Q: What does PET-OMAD-S (machine-learned potential) give for tetragonal PbTiO3 [P4mm]?
A: The min. optical phonon freq. at Γ (imag. as negative) is 90.20 cm⁻¹, the isotropically averaged linear thermal expansion coefficient (TEC) at 300 K is 3.173 ×10⁻⁶ K⁻¹, the Grüneisen parameter at 300 K is 0.145, the CP(T = 300 K) is 102.75 J/(mol K) and the standard entropy at 298.15 K is 127.25 J/(mol K).
Experiment gives PbTiO3 (P4mm) a linear thermal expansion coefficient of -6.63 10⁻⁶/K (298 to 763 K, mean coefficient of the unit-cell volume), a heat capacity of 104.4 J/(mol K) (macedonite, 298.15 K) and a standard entropy of 111.9 J/(mol K) (macedonite, 298.15 K).

Task: estimate the DFT-PBEsol result for MoPt2-type WPt2.
Answer: min. optical phonon freq. at Γ (imag. as negative) 111.7 cm⁻¹, isotropically averaged linear thermal expansion coefficient (TEC) at 300 K 6.741 ×10⁻⁶ K⁻¹, Grüneisen parameter at 300 K 2.439, CP(T = 300 K) 74.22 J/(mol K) and standard entropy at 298.15 K 110.70 J/(mol K)